Simulation summary

| crystal | space group | case | method | V/N [Å3/atom] | measured |
|---|---|---|---|---|---|
| LaThPN4 | P-3m1 | - | r2SCAN meta-GGA | 14.4 | - |
| Na2HI | P4/mmm | - | DFT-LDA | 25.6 | - |
| trigonal CsPd3Tl2Pb3 | P3m1 | - | r2SCAN meta-GGA | 30.1 | - |
| tetragonal NaBF4 | I-42m | - | r2SCAN meta-GGA | 11.5 | NaBF4 (Cmcm): volume 12.11 Å³/atom (diffraction) |
| CuS | P-3m1 | - | r2SCAN meta-GGA | 16.8 | CuS (P63/mmc): volume 17.01 Å³/atom (diffraction) |
| NaLiBa2Sb2 | Pmn21 | - | r2SCAN meta-GGA | 33.0 | - |
| tetragonal SrSbSeIF | P4/nmm | - | r2SCAN+rVV10 | 28.5 | - |
| hexagonal CrAs | P63/mmc | - | r2SCAN meta-GGA | 16.7 | CrAs (Pnma): volume 15.57 Å³/atom (diffraction) |
| rhombohedral KSbF6 | R-3m | - | r2SCAN meta-GGA | 15.4 | - |
| CrFeSb2 | P-3m1 | - | PET-OMat-S (machine-learned potential) | 18.8 | - |
| cubic Rb2SiH6 | Fm-3m | - | r2SCAN meta-GGA | 14.8 | - |
| tetragonal PbBiO2Cl | I4mm | - | r2SCAN+rVV10 | 19.1 | PbBiO2Cl (Cmcm): volume 19.49 Å³/atom (diffraction) |
| tetragonal LiTiIn2 | P4/mmm | - | r2SCAN meta-GGA | 18.6 | - |
| rhombohedral Al4C3 | R-3m | - | PET-OMat-S (machine-learned potential) | 11.7 | volume 11.42 Å³/atom (diffraction) |
| trigonal Cs7(TeO3)2I3 | P-3 | - | r2SCAN meta-GGA | 34.5 | - |
| Ru2Rh3CoAl6 | Pmmm | -2% uniaxial strain along [001] | MACE-MPA-0 (machine-learned potential) | 13.1 | - |
| orthorhombic TlMnRhSe3 | Cmcm | - | r2SCAN meta-GGA | 22.9 | - |
| rhombohedral MgMnCl6 | R3 | - | r2SCAN+rVV10 | 22.7 | - |
| tetragonal In | I4/mmm | - | r2SCAN meta-GGA | 26.3 | volume 26.02 Å³/atom (diffraction) |
| rhombohedral Zn3Fe2O6 | R3m | - | r2SCAN+U | 11.3 | - |
| monoclinic K3GaO3 | C2/m | - | r2SCAN meta-GGA | 17.7 | - |
| orthorhombic CaCo2N2 | Immm | - | r2SCAN meta-GGA | 12.2 | - |
| hexagonal NaZnGe | P63/mmc | - | r2SCAN meta-GGA | 19.4 | - |
| orthorhombic UO2(OH)2·H2O | Ima2 | - | r2SCAN+rVV10 | 10.2 | - |